When rock salt SrSe [Fm-3m, No. 225] is calculated with DFT-PBEsol, the mean linear thermal expansion coefficient at 300 K is 14.42 10⁻⁶/K, the mean Grüneisen parameter at 300 K is 1.458, the heat capacity at constant pressure at 300 K is 49.42 J/(mol K) and the entropy at 298.15 K is 81.38 J/(mol K). We ran DFT-PBEsol on NaCl-type ScS and found that its mean linear thermal expansion coefficient at 300 K is 12.43 10⁻⁶/K, its mean Grüneisen parameter at 300 K is 1.873, its heat capacity at constant pressure at 300 K is 46.36 J/(mol K) and its entropy at 298.15 K is 52.86 J/(mol K). When InP is calculated with DFT-PBE, the mean linear thermal expansion coefficient at 300 K is 5.655 10⁻⁶/K, the mean Grüneisen parameter at 300 K is 0.706, the heat capacity at constant pressure at 300 K is 45.68 J/(mol K) and the entropy at 298.15 K is 65.56 J/(mol K). In experiments on InP (F-43m), the linear thermal expansion coefficient is 4.5 10⁻⁶/K (300 K), the Grüneisen parameter is 0.6 (high-temperature value, thermal expansion), the heat capacity is 45.44 J/(mol K) (cubic) and the standard entropy is 59.8 J/(mol K) (298.15 K, evaluated compilation). When YAg [R-3m, No. 166] is calculated with PET-OMAD-S (machine-learned potential), the mean linear thermal expansion coefficient at 300 K is 16.34 10⁻⁶/K, the mean Grüneisen parameter at 300 K is 1.879, the heat capacity at constant pressure at 300 K is 50.22 J/(mol K) and the entropy at 298.15 K is 91.92 J/(mol K).